DFT results

According to DFT (r2SCAN), orthorhombic Ba1 H7 Ir1 (Imm2, orthorhombic) has a formation enthalpy of -0.4 eV per atom.
At the DFT (r2SCAN) level, rhombohedral Al3 Nb1 O6 (R3m, rhombohedral) shows a formation enthalpy of -3.1 eV per atom.
At the r2SCAN+rVV10 level, B3Se4S (P21/c) shows a formation enthalpy of -0.2 eV per atom.
According to DFT (PBE), cubic Co7 Si6 Ta4 (Im3̄m, cubic) has a formation enthalpy of -0.5 eV per atom.
At the DFT (r2SCAN) level, Na2TiTeO6 (R3) shows a formation enthalpy of -2.1 eV per atom.
At the r2SCAN+rVV10 level, rhombohedral Br4 In3 K1 (R3m, rhombohedral) shows a formation enthalpy of -1.0 eV per atom.
In experiments on La1 O4 P1 (P21/c), the formation enthalpy is -1994 kJ/mol (powder, 298 K, oxide melt solution calorimetry). According to DFT (PBE), hexagonal La1 O4 P1 (P6₂22, hexagonal) has a formation enthalpy of -3.0 eV per atom.
At the r2SCAN+rVV10 level, monoclinic Cl7 Ga2 I1 (C2, monoclinic) shows a formation enthalpy of -1.1 eV per atom.
According to DFT (r2SCAN), tetragonal Ac2 Li1 O7 Si2 (P4̄2₁m, tetragonal) has a formation enthalpy of -3.1 eV per atom.
According to DFT (PBE), orthorhombic K1 Na1 Se3 (Cmc2₁, orthorhombic) has a formation enthalpy of -0.7 eV per atom.
At the r2SCAN+U level, Ba3MnTc2O9 (R3m) shows a formation enthalpy of -2.5 eV per atom.
As measured, HgSe (cubic, F-43m) has a formation enthalpy of -59 kJ/mol. According to r2SCAN+rVV10, cinnabar-type HgSe (P3221) has a formation enthalpy of -0.3 eV per atom.
At the r2SCAN+rVV10 level, orthorhombic Ag1 Cu1 Li2 Te4 (Pnma, orthorhombic) (NM calculation) shows a formation enthalpy of -0.4 eV per atom.
At the r2SCAN+D3 level, cubic Ca1 Cd1 H6 Os1 (F4̄3m, cubic) shows a formation enthalpy of -0.4 eV per atom.
According to DFT (r2SCAN), KAlSiS4 (P4/nbm) has a formation enthalpy of -1.3 eV per atom.
According to DFT (PBEsol), rhombohedral Mg2 O6 Si1 Sn1 (R3, rhombohedral) has a formation enthalpy of -2.5 eV per atom.
According to DFT (r2SCAN), orthorhombic Fe1 Pd2 Te2 (Ibam, orthorhombic) has a formation enthalpy of -0.2 eV per atom.
At the DFT (r2SCAN) level, Na2Pd3AgIn2 (P-4m2) shows a formation enthalpy of -0.3 eV per atom.
At the r2SCAN+rVV10 level, trigonal Br3 Cl1 Zn1 (P3₁12, trigonal) shows a formation enthalpy of -0.7 eV per atom.
According to DFT (r2SCAN), LaLuAu4Cd2 (P4/mmm) has a formation enthalpy of -0.7 eV per atom.
According to DFT (LDA), GeCoSi (F-43m) has a formation enthalpy of -0.4 eV per atom.
At the DFT (r2SCAN) level, tetragonal B2 Ge1 Mg2 Rh5 (P4/mbm, tetragonal) shows a formation enthalpy of -0.7 eV per atom.
At the DFT (r2SCAN) level, monoclinic Cr1 S6 Th2 V1 (P2₁/c, monoclinic) shows a formation enthalpy of -1.8 eV per atom.
At the r2SCAN+U+rVV10 level, monoclinic Br8 Cs3 H1 Mo2 (Cm, monoclinic) shows a formation enthalpy of -1.3 eV per atom.